SnNb2O6 in C2/c, -3.6% uniaxial strain along [100]
functional: r2SCAN+D3(BJ)
remark: without LO-TO splitting
top optical phonon: 897 cm⁻¹

tetragonal As2BiCsZn4 in #123, 1.5 GPa
functional: HSE06
remark: without LO-TO splitting
top optical phonon: 223 cm⁻¹

cubic GaMnRh2 in #225, ε_[001] = -0.75%, uniaxial
functional: PBEsol
remark: without LO-TO splitting
top optical phonon: 243 cm⁻¹

trigonal Al3AsP2 in #156
functional: GFN1-xTB (tight binding)
remark: without LO-TO splitting
top optical phonon: 414 cm⁻¹

rhombohedral F6PtZn in #148
functional: r2SCAN
remark: without LO-TO splitting
top optical phonon: 619 cm⁻¹

BeCd4S5 in I-4, at 1 GPa
functional: PBEsol
remark: without LO-TO splitting
top optical phonon: 513 cm⁻¹

Ba2Cu3O5 in Cmmm
functional: r2SCAN
remark: without LO-TO splitting
top optical phonon: 572 cm⁻¹

tetragonal Ag2MgSnTe4 in #121
functional: r2SCAN+rVV10
remark: without LO-TO splitting
top optical phonon: 255 cm⁻¹

SrTl2O2 in R-3m
functional: LDA
remark: without LO-TO splitting
top optical phonon: 428 cm⁻¹

triclinic F6GeHTl in #1
functional: PBEsol
remark: without LO-TO splitting
top optical phonon: 2154 cm⁻¹

orthorhombic sulfur dioxide in #26
functional: PET-MAD-S 1.6+D3(BJ) (machine-learned potential)
remark: without LO-TO splitting
top optical phonon: 1228 cm⁻¹
measured: SO2 (Aea2): highest zone-centre phonon 1322 cm⁻¹ (infrared absorption)

monoclinic ordered Hg0.5Zn0.5GeTe2 in #12
functional: PET-OMat-S (machine-learned potential)
remark: without LO-TO splitting
top optical phonon: 153 cm⁻¹

tetragonal Al5Cu2Ni2Pt in #99
functional: PET-OMat-S (machine-learned potential)
remark: without LO-TO splitting
top optical phonon: 367 cm⁻¹

orthorhombic Ag2BFO2 in #63
functional: r2SCAN
remark: has imaginary modes; without LO-TO splitting
top optical phonon: 1395 cm⁻¹

rhombohedral ordered Sn0.25Ge0.75 in #166, ε_[11-20] = +3%, uniaxial
functional: PBEsol
remark: without LO-TO splitting
top optical phonon: 260 cm⁻¹

Ba2InAsO6 in Fm-3m
functional: SevenNet-0 (machine-learned potential)
remark: without LO-TO splitting
top optical phonon: 666 cm⁻¹